First-principles data

Sc2MnGaC (C2/m) / PBEsol+DMFT / electronic heat capacity coefficient γ: 6.230 mJ/(mol K²)
Sr3Zn9In2 (Immm) / r2SCAN / energy above hull: 90 meV/atom / cohesive energy: 1.92 eV/atom / states at Fermi level: 0.45 per eV per atom / unenhanced Sommerfeld coefficient: 14.8 mJ/(mol K²) / density: 6.07 g/cm³
CrFeIr2 (Pmm2) / PBEsol+DMFT / electronic heat capacity coefficient γ: 10.884 mJ/(mol K²)
IrSb2 (Pa-3) / r2SCAN, harmonic / ratio of the lowest phonon gap's upper edge to its lower (1 if there is no gap) by r2SCAN: 1 / zero-point energy by r2SCAN: 23.1 meV per atom / vibrational entropy at 298 K by r2SCAN: 119.4 J/(mol K)
Pd8Si (Cmcm) / PET-MAD, harmonic, at constant volume, on a structure that the potential relaxed and DFT didn't / harmonic heat capacity at 298 K by a learned potential: 212.4 J/(mol K)
ZrTi3Zn (Cmcm) / r2SCAN / energy above hull: 48 meV/atom / cohesive energy: 4.32 eV/atom / states at Fermi level: 0.87 per eV per atom / unenhanced Sommerfeld coefficient: 10.30 mJ/(mol K²) / density: 5.58 g/cm³
IrNi2 (I4/mmm), (001) surface, 5.1 Å film / PBEsol+DMFT / electronic heat capacity coefficient γ: 25.797 mJ/(mol K²)
Sc2N (R-3m), temperature: 300 / PET-OMAD, anharmonic (SCPH), at 300 K, on a structure that the potential relaxed and DFT didn't / volume at 300 K by SCPH in a learned potential: 15.66 Å³ per atom / vibrational entropy at 300 K by SCPH in a learned potential: 58.8 J/(mol K)
BaZnAl (Cmcm) / r2SCAN+rVV10 / energy above hull: 52 meV/atom / cohesive energy: 2.78 eV/atom / states at Fermi level: 0.50 per eV per atom / unenhanced Sommerfeld coefficient: 3.54 mJ/(mol K²) / density: 4.14 g/cm³
Ga5P2As3 (I-4m2) / PET-OMAD-S (machine-learned potential) / lowest optical phonon at the zone centre (negative if imaginary): 59.85 cm⁻¹ / mean linear thermal expansion coefficient at 300 K: 4.873 10⁻⁶/K / mean Grüneisen parameter at 300 K: 0.576 / heat capacity at constant pressure at 300 K: 228.7 J/(mol K) / entropy at 298.15 K: 318.8 J/(mol K)
In2Cr3F8 (P-1) / r2SCAN+U+rVV10 / isochoric heat capacity (50 K): 86 J/(mol K) / isochoric heat capacity (100 K): 164 J/(mol K) / isochoric heat capacity (200 K): 248 J/(mol K) / isochoric heat capacity (298 K): 283 J/(mol K) / isochoric heat capacity (600 K): 313 J/(mol K) / isochoric heat capacity (1000 K): 320 J/(mol K)
Zr0.57Ba0.33Ti0.1O1.67 glass / r2SCAN+rVV10 (remark: a learned potential made the glass) / vibrational entropy at 300 K: 2.73 k_B per atom / zero-point energy: 61.2 meV/atom
MgCuAu4 (C2/m) / r2SCAN / energy above hull: 39 meV/atom / cohesive energy: 3.47 eV/atom / states at Fermi level: 0.28 per eV per atom / unenhanced Sommerfeld coefficient: 3.96 mJ/(mol K²) / density: 14.72 g/cm³ / formation energy with spin-orbit coupling: -0.256 eV/atom
BaRhZn2 (R3m) / r2SCAN / energy above hull: 15 meV/atom / cohesive energy: 2.99 eV/atom / states at Fermi level: 0.46 per eV per atom / unenhanced Sommerfeld coefficient: 4.28 mJ/(mol K²) / density: 6.52 g/cm³
Ca3CuRhO6 (C2/c) / r2SCAN / vibrational entropy (50 K): 10 J/(mol K) / vibrational entropy (100 K): 50 J/(mol K) / vibrational entropy (200 K): 145 J/(mol K) / vibrational entropy (298 K): 227 J/(mol K) / vibrational entropy (600 K): 396 J/(mol K) / vibrational entropy (1000 K): 531 J/(mol K)
VZrPtS6 (P3m1) / PBEsol+DMFT / electronic heat capacity coefficient γ: 40.860 mJ/(mol K²)
ScHfSnC (P-6m2) / r2SCAN / energy above hull: 54 meV/atom / cohesive energy: 6.15 eV/atom / states at Fermi level: 0.29 per eV per atom / unenhanced Sommerfeld coefficient: 2.76 mJ/(mol K²) / density: 8.30 g/cm³ / formation energy with spin-orbit coupling: -0.836 eV/atom
KNaB2Te2O10 (Pna21) / r2SCAN, harmonic, at constant volume / harmonic heat capacity at 298 K by r2SCAN: 264 J/(mol K)
NbAs (I41md) / PBEsol+DMFT / electronic heat capacity coefficient γ: 0.350 mJ/(mol K²) [expt.: Sommerfeld coefficient 0.09 mJ/(mol K²) (below 7 K, by thermal relaxation calorimetry, on three single crystals together)]
LaAg3Sb2 (P4/nmm) / PET-MAD, harmonic, at constant volume, on a structure that the potential relaxed and DFT didn't / harmonic heat capacity at 298 K by a learned potential: 147.0 J/(mol K)
PtCo3 (Pm-3m), -2.4% biaxial strain in the (110) plane, other dimensions held / PBEsol+DMFT / electronic heat capacity coefficient γ: 47.52 mJ/(mol K²)
LaYAu2Si2 (P-3m1) / r2SCAN / energy above hull: 0.0 meV/atom / cohesive energy: 4.97 eV/atom / states at Fermi level: 0.36 per eV per atom / unenhanced Sommerfeld coefficient: 5.10 mJ/(mol K²) / density: 8.54 g/cm³ / formation energy with spin-orbit coupling: -0.965 eV/atom
Sr3PtAu2 (Cmmm) / r2SCAN / energy above hull: 66 meV/atom / cohesive energy: 3.78 eV/atom / states at Fermi level: 0.55 per eV per atom / unenhanced Sommerfeld coefficient: 7.74 mJ/(mol K²) / density: 8.90 g/cm³ / formation energy with spin-orbit coupling: -0.759 eV/atom
BaCu3O4 (Cmmm), +3% uniaxial strain along [001] / PBEsol+DMFT / electronic heat capacity coefficient γ: 24.456 mJ/(mol K²)